Laboratory data

GaNi2BO5 (Pbam, Z = 4, diffraction) by measurement -> unit cell volume 333.9 Å³, or 9.27 Å³ per atom
Rb2MoCl6 (K2PtCl6 type, Fm-3m, Z = 4, X-ray powder diffraction) by measurement -> unit cell volume 997 Å³, or 27.69 Å³ per atom
Sc2VO5 (I-4, 80 atoms per cell, 296 K, diffraction) by measurement -> unit cell volume 886.2 Å³, or 11.08 Å³ per atom
LiThF5 (tetragonal, I41/a, 112 atoms per cell, X-ray diffraction) by measurement -> unit cell volume 1505 Å³, or 13.44 Å³ per atom
NaH4ClO2 (P21/c, 32 atoms per cell, diffraction) by measurement -> unit cell volume 379.3 Å³, or 11.85 Å³ per atom
PtAs2 (sperrylite, pyrite type, Pa-3, 12 atoms per cell) by measurement -> unit cell volume 214.5 Å³, or 17.88 Å³ per atom
B2Mo (P6/mmm, 3 atoms per cell, diffraction) by measurement -> unit cell volume 24.43 Å³, or 8.14 Å³ per atom
LaOCl (PbFCl type, P4/nmm, 6 atoms per cell) by measurement -> unit cell volume 116.8 Å³, or 19.46 Å³ per atom
YbFe4Cu3O12 (Im-3, 40 atoms per cell, 300 K, diffraction) by measurement -> unit cell volume 390 Å³, or 9.75 Å³ per atom
Pd (fcc, Fm-3m, 4 atoms per cell, 293 K) by measurement -> unit cell volume 58.52 Å³, or 14.63 Å³ per atom
Pu (Fm-3m, 4 atoms per cell, diffraction) by measurement -> unit cell volume 99.56 Å³, or 24.89 Å³ per atom
MnCr2O4 (Fd-3m, Z = 8, 295 K, powder X-ray diffraction) by measurement -> unit cell volume 601.2 Å³, or 10.74 Å³ per atom
C6H14N2OP (P-1, Z = 2, diffraction) by measurement -> unit cell volume 439.3 Å³, or 9.15 Å³ per atom
BeCo (B2, Pm-3m, 2 atoms per cell) by measurement -> unit cell volume 18.07 Å³, or 9.03 Å³ per atom
Na3HTe (cubic antiperovskite, Pm-3m, 5 atoms per cell, 300 K, synchrotron powder XRD) by measurement -> unit cell volume 108.3 Å³, or 21.67 Å³ per atom
Li2Be2H4NF7 (Pnma, 64 atoms per cell, 293 K, diffraction) by measurement -> unit cell volume 608.1 Å³, or 9.50 Å³ per atom
YCo2 (Laves phase, Fd-3m, Z = 8, X-ray powder diffraction) by measurement -> unit cell volume 375.7 Å³, or 15.66 Å³ per atom
LiCaFeF6 (LiCaAlF6 type, P-31c, Z = 2) by measurement -> unit cell volume 222.4 Å³, or 12.36 Å³ per atom
CaMo6S8 (rhombohedral, R-3, Z = 3, hexagonal axes) by measurement -> unit cell volume 825.8 Å³, or 18.35 Å³ per atom
GdAg (Pm-3m, 2 atoms per cell, diffraction) by measurement -> unit cell volume 48.75 Å³, or 24.37 Å³ per atom
InCuS2 (I-42d, 16 atoms per cell, diffraction) by measurement -> unit cell volume 336.6 Å³, or 21.04 Å³ per atom
H6SN2O4 (P212121, 52 atoms per cell, diffraction) by measurement -> unit cell volume 418.1 Å³, or 8.04 Å³ per atom
Mg2La (C15, Fd-3m, 24 atoms per cell) by measurement -> unit cell volume 675.4 Å³, or 28.14 Å³ per atom
U (γ, bcc, Im-3m, 2 atoms per cell) by measurement -> unit cell volume 43.99 Å³, or 21.99 Å³ per atom
C8H8NO2 (P-1, 38 atoms per cell, 296 K, diffraction) by measurement -> unit cell volume 353.9 Å³, or 9.31 Å³ per atom
FeS (troilite, P-62c, Z = 12, X-ray powder diffraction) by measurement -> unit cell volume 362.5 Å³, or 15.10 Å³ per atom
Ru7B3 (Ru7B3 type, P63mc, 20 atoms per cell) by measurement -> unit cell volume 227.6 Å³, or 11.38 Å³ per atom
C6H9O7NS (P-1, Z = 2, 93 K, diffraction) by measurement -> unit cell volume 516 Å³, or 10.75 Å³ per atom
AlSb (F-43m, 8 atoms per cell, 300 K) by measurement -> unit cell volume 231.5 Å³, or 28.93 Å³ per atom
EuNbO3 (Imma, Z = 4, 300 K, diffraction) by measurement -> unit cell volume 259.7 Å³, or 12.99 Å³ per atom
C9H17NO6 (P21, Z = 2, 293 K, diffraction) by measurement -> unit cell volume 547.4 Å³, or 8.29 Å³ per atom
CdIn2S4 (Fd-3m, 56 atoms per cell) by measurement -> unit cell volume 1259 Å³, or 22.48 Å³ per atom